HSE06 gives GaIn2P3 (P3m1) a calculated VBM–CBM gap of 1.44 eV.

HSE06 gives RbAuF4 (I4/mcm) a calculated VBM–CBM gap of 4.72 eV.

optB86b-vdW predicts that gamma-GaSe has a calculated VBM–CBM gap of 0.70 eV. Experimentally, it has a band gap of 2.1 eV (Photoluminescence).

HSEsol gives MgPb2S2Se (I4/mmm) a calculated VBM–CBM gap of 1.54 eV.

DD-r2SCANH predicts that Al3B2P5O20 (P21) has a calculated VBM–CBM gap of 10.71 eV.

GW (G0W0@PBE) predicts that GaBAs2 (P-4m2) has a calculated VBM–CBM gap of 0.94 eV.

DD-RSH-CAM with spin-orbit coupling gives Na2GeTeO6 (R3) a calculated VBM–CBM gap of 7.29 eV.

GW (G0W0@PBEsol) gives zinc-blende BeSe a calculated VBM–CBM gap of 3.70 eV. When BeSe (F-43m) is measured, the band gap is 4.0 eV.